Compound; Space group; Case; experiment; Theory; Remark; Result
C7H5N3O2; P-1; -; -; r²SCAN+rVV10; -; "elastic constant C44 19.3 GPa; elastic constant C55 6.9 GPa; elastic constant C66 8.8 GPa; elastic constant C14 1.5 GPa; elastic constant C15 0.7 GPa; elastic constant C16 0.5 GPa"
cubic V₄WZr; F4̄3m, cubic; -; -; r²SCAN; -; lowest optical phonon frequency at Γ (imaginary shown as negative) 148.9 1/cm
tetragonal barium metatitanate; P4mm, tetragonal; Ba-site Ni (Ni_Ba); -; DD-RSH-CAM; "further charges may be stable; By its imaginary polar vibration the perfect crystal would distort at 0 K, and these numbers are for the undistorted form"; "average phonon energy for electron capture in charge state +1 68 meV; classical electron capture barrier for charge state +1 0.73 eV"
monoclinic SSe₃Sn₂; Cm, monoclinic; 2D form, 2-layer; -; LDA; doubtful; surface ionisation energy 6.2 eV
cubic AlF₆Y; Fm3̄m, cubic; -; -; r²SCAN; -; "dω/dP of the highest-frequency Γ-point mode 10.20 cm⁻¹ per GPa; Grüneisen parameter γ of the highest Γ-point mode 1.55; pressure coefficient of the highest-frequency Raman-active mode 10.20 cm⁻¹ per GPa; min. mode Gruneisen parameter at Γ (wavenumbers over 50 cm⁻¹) -0.81; bulk modulus under hydrostatic pressure 100 GPa; ω_max(Γ) without LO-TO splitting 660 1/cm"
rhombohedral CrInSe₂; R3m, rhombohedral; -; -; r²SCAN; -; "electric field gradient Vzz at In -2.98 ×10²¹ V/m²; EFG asymmetry (In) 0.00; unsigned quadrupole coupling constant (QCC) of In 55.6 MHz; In NQR frequency ν_NQR (highest line) 9.27 MHz; electric field gradient Vzz at Cr 0.96 ×10²¹ V/m²; EFG asymmetry (Cr) 0.00"
orthorhombic SeSi₂; Cmcm, orthorhombic; Se-site O (O_Se), in the growth regime where the defect forms most readily; -; r²SCAN+rVV10 with HSE06 band edges; -; defect formation energy ΔHD,q (q = 0, EF = EV) 1.51 eV
ferroelectric RDP (rubidium dihydrogen orthophosphate); -; T/K = 300; -; r²SCAN; -; "50% quantile of the κL-weighted phonon frequency distribution 45 1/cm; 90% quantile of the κL-weighted phonon frequency distribution 207 1/cm"
hexagonal delafossite copper scandium oxide; -; -; -; HSE06; -; formation enthalpy -2.5 eV per atom
cubic CaInRh₂; Fm3̄m, cubic; -; -; r²SCAN; -; g(EF) 0.47 per eV per atom
o'-phosphoric anhydride; Pnma, orthorhombic; -; volume 11.69 Å³/atom (diffraction); r²SCAN+rVV10; -; atomic volume 11 Å3/atom
double perovskite DyO₆RuSr₂; -; -; -; r²SCAN; -; "rms atomic displacement of strontium per Cartesian direction at 298 K 0.088 Å; rms atomic displacement of dysprosium per Cartesian direction at 298 K 0.062 Å; rms atomic displacement of ruthenium per Cartesian direction at 298 K 0.053 Å; rms atomic displacement of oxygen per Cartesian direction at 298 K 0.090 Å"